Simulation summary

* wurtzite CdS: r2SCAN meta-GGA average volume per atom 25 Å^3/atom [measured: volume = 25.12 Å³/atom (diffraction)]
* Pt₂Si (space group I4/mmm), at 3 GPa: SevenNet-l3i5 (machine-learned potential) (remark: doubtful: this method may have relaxed the cell to another structure than the given one; without LO-TO splitting) maximum zone-center phonon frequency (no LO-TO splitting) 292 cm-1
* Sc₂GaF₉ (space group P3̄m1): HSE06 hybrid DFT calculated bandgap energy 9.1 eV
* LiMgCdIn (space group F4̄3m), wavelength: 250, thickness: 10: PBEsol, from the optical spectrum plasma frequency ω_p of the free electrons 7.68 eV
* B2 WMo (space group Pm3̄m): MACE-MPA-0 (machine-learned potential) (remark: without LO-TO splitting) maximum zone-center phonon frequency (no LO-TO splitting) 192 cm-1
* wurtzite-derived orthorhombic ZnSnN₂ (space group Pna2₁): r2SCAN meta-GGA theoretical density 6.52 g/cm^3, signed distance to the hull of all other phases (positive above) -69 meV/atom, cohesive energy 3.64 eV per atom
* Cu₂Te (space group P2₁/c): r2SCAN meta-GGA theoretical density 7.13 g/cm^3, cohesive energy 3.42 eV per atom, density of states at the Fermi level 0.101 per eV per atom [measured: Cu2Te (phase not stated): density = 7.27 g/cm³, cohesive energy = 3.18 eV per atom (heats of formation)]
* AgCuAl (space group P3m1): DFT-LDA basal-plane resistivity scaling figure of merit (ρ_0λ) 8.756 10⁻¹⁶ Ω m², ρ × λ parallel to the c axis 9.016 10⁻¹⁶ Ω m²
* NaZr2N3 (space group Cm): r2SCAN meta-GGA theoretical density 5.48 g/cm^3, cohesive energy 6.03 eV per atom
* Na₃Mg₂Cd₄P₅ (space group P3m1): r2SCAN meta-GGA theoretical density 3.86 g/cm^3, signed distance to the hull of all other phases (positive above) 49 meV/atom, cohesive energy 2.45 eV per atom
* RbLiAl₂Se₄ (space group P2₁/m): HSEsol magnetic moment 0.0 Bohr magnetons per atom
* magnesite (MgCO3) (space group R-3c), -0.5% biaxial strain in the (0001) plane: PET-MAD-S 1.6+D3(BJ) (machine-learned potential) mean κ_lat (T = 300 K) 18.78 W/(m K), lattice thermal conductivity κ_⊥ (normal to c) at 300 K 18.57 W/(m K), lattice contribution to the c-axis thermal conductivity at 300 K 19.21 W/(m K), average lattice thermal conductivity of the isotopically pure crystal at 300 K 19.22 W/(m K) [measured: unstrained MgCO3 (magnesite, R-3c): thermal conductivity = 5.83 W/(m K) (polycrystal, 298 K), thermal conductivity = 5.84 W/(m K) (293 K)]
* Hg₃ZrTe₂Br₆ (space group P2₁/c): r2SCAN+rVV10 average volume per atom 33 Å^3/atom
* NaCaMnO4 (space group Imma): r2SCAN+U maximum on-site magnetic moment 1.54 Bohr magnetons, spontaneous magnetization 0.00 T, energy gain of the FM state over the most stable alternative spin configuration -7 meV per magnetic atom
* LiCo₄Se₄ (space group Pmm2), double counting: fixed, kelvin: 600: PBEsol+DMFT at 600 K with a fixed double counting, paramagnetic paramagnetic DMFT band gap 0.0 eV, DFT+DMFT mass enhancement factor 2.1, γ_DMFT per f.u. 81.7 mJ/(mol K²), maximum persistent local magnetic moment along one axis in the paramagnetic state (DMFT) 0.9 Bohr magnetons, largest unscreened (instantaneous) local moment along one axis within DMFT 1.71 Bohr magnetons
* Y2InGaO6 (space group P-6m2), on the lattice of Sc2InGaO6: HSEsol calculated bandgap energy 4.3 eV
* Ba₃AgAuO₅ (space group C2/c): r2SCAN meta-GGA average volume per atom 18 Å^3/atom
* CuGaI₄ (space group I4̄): DFT (PBE) magnetic moment 0.0 Bohr magnetons per atom
* CrMn₃Sb₄ (space group P2/m): r2SCAN meta-GGA formation enthalpy -0.2 eV per atom
* CsCl-type FeSi: r2SCAN meta-GGA theoretical density 6.87 g/cm^3, signed distance to the hull of all other phases (positive above) 6 meV/atom, cohesive energy 4.94 eV per atom, density of states at the Fermi level 0.13 per eV per atom [measured: FeSi (cubic, P213): density = 6.21 g/cm³]
* LiRh₆B₄ (space group P6̄m2): PBEsol with the coupling to phonons Sommerfeld coefficient 14.92 mJ/(mol K²)
* Zr₂SnSb₃ (space group P2₁/m): r2SCAN meta-GGA formation enthalpy -0.6 eV per atom
* InNb2NCl2 (space group P-3m1), wavelength: 633, thickness: 10: DFT (PBEsol) lowest principal plasma energy 0.52 eV, R(633 nm) 52 %, localized surface plasmon resonance quality factor −ε_1/ε_2 at 633 nm 0.09, color coordinate L* 75, a* value 3, b* component in CIE L*a*b* color space 2
* AcCdInO₄ (space group P4/nmm): r2SCAN meta-GGA average volume per atom 16 Å^3/atom
* Ca₂C₃ (space group C2/m): HSE06 hybrid DFT calculated bandgap energy 1.8 eV
* Ti2PtAl (space group I4/mmm): EAM (force field) (remark: doubtful: it relaxed to a cell whose proportions differ from the given one's by over 8%) bulk modulus B 123 GPa
* ZrSSe (space group P-3m1), sheet, 2 layers: rev-vdW-DF2 cleavage energy E_cl 0.4 J/m^2
* NaYPd10 (space group P6/mmm), neutral Pd vacancy (12-fold site), 36-atom cell, from the pure elements: DFT (PBEsol) formation energy 1.1 eV
* elpasolite-type Cs₂KAgF₆: r2SCAN+rVV10 calculated smallest direct band-gap energy E_g,dir 1.55 eV
* TiVC2 (space group P-4m2): PET-MAD-S 1.6 (machine-learned potential) (remark: without LO-TO splitting) maximum zone-center phonon frequency (no LO-TO splitting) 703 cm-1
* Yb₂VO₄ (space group I4₁/acd): r2SCAN+U average volume per atom 12 Å^3/atom
* CdZnS₂ (space group R3m): DFT (PBEsol) lowest optical phonon frequency at Γ (imaginary shown as negative) 51.82 cm-1